r2SCAN gives Nb$_3$NiO$_8$ (space group Cm) (on the lattice of V3NiO8) an average nearest-neighbour interatomic distance of 1.884 Å and a Nb-site bond distance averaged over the first neighbor shell of 1.987 Å.
In the lab, NaBiO3 (R-3) shows a band gap of 2.6 eV and a density of 6.5 g/cm³ (given as relative density). HSE06 predicts that NaBiO$_3$ (space group P-31c) has a calculated direct band gap of 2.84 eV, a calculated E$_g$^SOC of 2.80 eV, a calculated density of 6.34 g/cm3 and a decomposition energy (negative if stable) of 17 meV per atom.
r2SCAN gives La$_2$Ni$_2$Ga (space group Immm) a Ga 4s orbital occupancy per atom of 1.2, a mean energy of the filled gallium 4s states measured from the Fermi level of -6.57 eV, a Ga 4p orbital occupancy per atom of 2.3 and a mean energy of the filled gallium 4p states measured from the Fermi level of -2.15 eV.
optB88-vdW gives C$_2$Cl$_4$S$_2$ (space group P2$_1$/c) (at 6 GPa) a min. optical phonon freq. at Γ (imag. as negative) of 68.19 cm-1.
r²SCAN+D3(BJ) predicts that InGa$_2$TeSe$_2$ (space group P3m1) (-1% biaxial strain in the (0001) plane) has a cell volume per atom of 27.7 Å^3/atom.
r²SCAN with the coupling to phonons gives MgTiB$_4$ (space group P6/mmm) a r2SCAN Sommerfeld coefficient of 2.39 mJ/(mol K²).
HSE06 predicts that Ba(O$_2$)$_2$ (space group P2$_1$/c) has a largest magnitude of the magnetisation integrated over one O-centred atomic sphere of 0.34 Bohr magnetons.
r2SCAN predicts that Y$_2$Ni$_2$Pt$_5$Cu (space group P4/mbm) has an Y 4d orbital occupancy per atom of 2.1, a mean energy of the filled yttrium 4d states measured from the Fermi level of -3.37 eV, a Ni 3d orbital occupancy per atom of 8.8, a mean energy of the filled nickel 3d states measured from the Fermi level of -1.91 eV, a Pt 5d orbital occupancy per atom of 9.0 and a mean energy of the filled platinum 5d states measured from the Fermi level of -3.44 eV.